Computed values

| Formula | Space group | System | Theory | Remark | Result | lab value |
|---|---|---|---|---|---|---|
| HfTi3N2 | Amm2 | neutral N vacancy, N-rich | DFT (PBEsol) | - | defect formation energy 4.48 eV | - |
| Li4NI | Pbcm | - | DFT (r2SCAN) | - | cell volume per atom 18.0 A^3/atom | - |
| KTlZnF4 | I4mm | - | hybrid DFT (HSE06) | - | theoretical lowest direct bandgap 5.21 eV; bandgap calculated with spin–orbit coupling (SOC) 4.97 eV; theoretical spin-orbit-corrected direct band-gap energy 4.97 eV | - |
| Ca2AlSbO6 | P21/c | holes | HSE06 + SOC | - | maximum power factor divided by relaxation time at 300 K 17 ×10¹⁰ W/(m K² s); maximum power factor divided by relaxation time at 600 K 34 ×10¹⁰ W/(m K² s); maximum power factor divided by relaxation time at 900 K 38 ×10¹⁰ W/(m K² s) | - |
| glassy 66.3SiO2-30.1SrO-3.6Al2O3 (mol%) | - | - | r2SCAN+rVV10 | a learned potential made the glass | Cahill minimum lattice thermal conductivity at 300 K 0.91 W/(m K); κ_min (Cahill-Pohl, high-T limit) 1.0 W/(m K); longitudinal speed of sound 5.10 km s⁻¹; vT 2.87 km s⁻¹ | - |
| ScPdIn | P-62m | - | isotropic Eliashberg theory in r2SCAN | - | isotropic Migdal–Eliashberg critical temperature 0.4 K | - |
| K2UI2Br4 | C2/m | - | r2SCAN+U | - | mean atoms-in-molecules (AIM) basin volume for K 24.2 Å^3; mean atoms-in-molecules (AIM) basin volume for U 20.6 Å^3; mean atoms-in-molecules (AIM) basin volume for I 55.5 Å^3; mean atoms-in-molecules (AIM) basin volume for Br 43.0 Å^3 | - |
| AgCuIn2Te4 | I-4 | negative charge carriers (e⁻) | HSE06 + SOC | - | maximum power factor divided by relaxation time at 300 K 2.4 ×10¹⁰ W/(m K² s); maximum power factor divided by relaxation time at 600 K 8.7 ×10¹⁰ W/(m K² s); maximum power factor divided by relaxation time at 900 K 19 ×10¹⁰ W/(m K² s) | - |
| (001)-oriented Hf3ZrB4N surface | Pmmm | - | DFT (PBEsol) | - | surface energy γ 2.31 J m⁻² | - |
| double perovskite Ba2MgMoO6 | - | - | GW (G₀W₀@r2SCAN) | - | theoretical lowest direct bandgap 3.86 eV; quasiparticle residue at the top of the valence band 0.74; quasi-particle pole strength at the conduction band bottom 0.78; bandgap calculated with spin–orbit coupling (SOC) 3.80 eV; theoretical spin-orbit-corrected direct band-gap energy 3.86 eV | band gap = 2.7 eV (powder, diffuse reflectance) |
| Sr2LaBiO6 | C2/m | - | hybrid DFT (HSE06) | - | theoretical lowest direct bandgap 3.72 eV; bandgap calculated with spin–orbit coupling (SOC) 3.40 eV; theoretical spin-orbit-corrected direct band-gap energy 3.76 eV | - |
| HfZr5 | P6/mmm | - | DFT (r2SCAN) | - | Zr–Zr nearest-neighbor distance 2.90 angstrom; closest Hf–Zr contact distance 3.14 angstrom | - |